Experimental results

- Ta (Im-3m, 2 atoms per cell, polycrystal, 298 K): unit cell volume (measured) 36 Å³
- ThRh (Cmcm, Z = 4): unit cell volume (measured) 183 Å³